Calculated properties

Calculations on triclinic GeS (germanium monosulfide) (P1, #1) with r2SCAN+D4 yield a mass per unit volume of 4.01 g/cc. As measured, GeS (amorphous) has a density of 3.31 g/cm³ (red-brown form, specific gravity). With PET-OMAD-S+D3(BJ) (machine-learned potential), we obtain for a two-dimensional structure of monoclinic ZrTiSeS5 (Pm, #6) (2 layers thick) an energy of cleavage of 0.66 J m-2. Calculations on cubic Ce2C3 (cerium sesquicarbide) (I-43d, #220) with DFT-PBE yield a cell volume per atom of 14.9 A^3/atom. With DFT-r2SCAN, we obtain for tetragonal LaCoAl3 (I4mm, #107) a bulk modulus B of 80 GPa. Calculations on tetragonal Lu2Ag2Al (P4/mbm, #127) with DFT-r2SCAN yield a mass per unit volume of 9.12 g/cc, a decomposition energy ΔEd (compound minus competing phases) of 88 meV per atom, an atomization energy per atom of 3.89 eV/atom and a total density of states (TDOS) at EF of 0.66 per eV per atom. With WC+SOC, we obtain for cubic LaPb3 (Pm-3m, #221) a DOS near EF (about ±0.4 eV) of 0.555 states/eV per atom. Calculations on hexagonal WSe2 (tungsten diselenide) (P63/mmc, #194) (carriers: holes) with a calculation of masses (PBEsol's bands fitted to HSE06's, with spin-orbit coupling) yield a HSE06 mean hole effective mass mh* of 0.64 m_0, a smallest eigenvalue of the HSE06 hole effective mass tensor of 0.55 m_0, a largest eigenvalue of the HSE06 hole effective mass tensor of 0.96 m_0, a valence-band DOS effective mass md* from HSE06 of 0.66 m_0, an assured hole density-of-states effective mass (HSE06) of 0.66 m_0 and a hole Fermi surface complexity factor (HSE06) of 1. In experiments on WSe2 (1H monolayer, P63/mmc), the hole mass is 0.4 m_e (monolayer, doped, scanning SET compressibility). With r2SCAN+rVV10, we obtain for Ca3LaSb3 (R3c) a net spin moment of 0.00 μB/atom.